Calculated properties

Ag<sub>7</sub>Cu (space group Cmmm, orthorhombic) | PBEsol | formation energy per atom 0.0 eV per atom
Rb3Ta2AsS11 (space group Cc) | RPBE (remark: it relaxed far from the starting structure) | formation energy per atom -0.8 eV per atom
Ag14AlSn (space group Amm2) | r2SCAN | formation energy per atom 0.0 eV per atom
KOH (space group P2<sub>1</sub>/c, monoclinic) | r2SCANh | formation energy per atom -1.4 eV per atom; vs observed: KOH (orthorhombic): formation enthalpy = -425 kJ/mol
Nb<sub>7</sub>Co (space group Im-3m, cubic) | PET-OMat-S (machine-learned potential) | formation energy per atom 0.0 eV per atom
K2Sr3Br8 (space group C2/m) | r2SCAN+rVV10 | formation energy per atom -2.2 eV per atom
La<sub>2</sub>OSe<sub>2</sub> (space group P2<sub>1</sub>/c, monoclinic) | HSE06 | formation energy per atom -2.8 eV per atom
LaGaO<sub>3</sub> (space group I4/mcm, tetragonal) | r2SCAN | formation energy per atom -3.0 eV per atom
Al<sub>2</sub>C (space group P2<sub>1</sub>/c, monoclinic) | r2SCAN | formation energy per atom -0.1 eV per atom
SrMgLaIn (space group P4mm, tetragonal) | PBEsol | formation energy per atom -0.3 eV per atom
Zr<sub>5</sub>Co<sub>2</sub>Bi<sub>2</sub> (space group Cmce, orthorhombic) | r2SCAN | formation energy per atom -0.3 eV per atom
W<sub>3</sub>Ir<sub>2</sub>N (space group P4<sub>1</sub>32, cubic) | r2SCAN | formation energy per atom -0.2 eV per atom
YZn<sub>3</sub>Cu<sub>2</sub> (space group Cmmm, orthorhombic) | PBEsol | formation energy per atom -0.3 eV per atom
orthorhombic PbBr<sub>2</sub> | vdW-DF3-opt2 | formation energy per atom -0.9 eV per atom; vs observed: formation enthalpy = -278.7 kJ/mol (standard enthalpy quoted from a thermochemical table)
Pb2Sn3HgS6 (space group Cm) | SevenNet-l3i5 (machine-learned potential) | formation energy per atom -0.4 eV per atom
AgSbSeS<sub>2</sub> (space group Cm, monoclinic) | r2SCAN | formation energy per atom -0.1 eV per atom
InAl<sub>3</sub>PBi<sub>3</sub> (space group Pmm2, orthorhombic) | LAK (remark: doubtful: it includes the strain energy of another functional's geometry) | formation energy per atom -0.1 eV per atom
Mg<sub>2</sub>AsF (space group Pmmn, orthorhombic) | r2SCAN | formation energy per atom -1.8 eV per atom
Fe<sub>2</sub>Ni (space group C2/m, monoclinic) | r2SCAN | formation energy per atom 0.0 eV per atom
Ba2Ta8O11 (space group I4/mmm) | r2SCAN | formation energy per atom -2.5 eV per atom
Ti<sub>6</sub>TaPt<sub>5</sub> (space group P2/m, monoclinic) | r2SCAN | formation energy per atom -0.8 eV per atom
Ba<sub>3</sub>P<sub>3</sub>O<sub>10</sub>Br (space group P2<sub>1</sub>2<sub>1</sub>2<sub>1</sub>, orthorhombic) | r2SCAN | formation energy per atom -2.9 eV per atom
Ba<sub>2</sub>Au<sub>4</sub>Ga<sub>3</sub>Si (space group P-4m2, tetragonal) | r2SCAN | formation energy per atom -0.6 eV per atom
KDyS2 (space group P63/mmc) | r2SCAN | formation energy per atom -2.2 eV per atom